First-principles data

formula  symmetry  system  method  remark  V/N [Å^3/atom]  lab value
Sr₃Ti₂ZrO₉  P3̄m1  +2.4% equibiaxial strain in (0001)  r²SCAN  -  13.1  -
Cs₂Tl₂ZnF₆  C2/m  -  r²SCAN  -  23.3  -
La₆Tl₃In  Pmm2  -  HISS  doubtful: it relaxed to a cell whose proportions differ from the given one's by over 8%  33.5  -
YScNiCu  F4̄3m  -  r²SCAN  -  18.1  -
VTi2S2Se4  P3m1  -  r2SCAN+D3(BJ)  -  21.1  -
NpIn₃  Pm3̄m  -  HSE06  -  24.8  -
Sc₆IrPd₅  Cmmm  -  r²SCAN  -  17.6  -
C₉H₈BrNO  P1̄  -  MACE-MPA-0+D3(BJ) (machine-learned potential)  -  10.7  volume 10.67 Å³/atom (298 K, diffraction)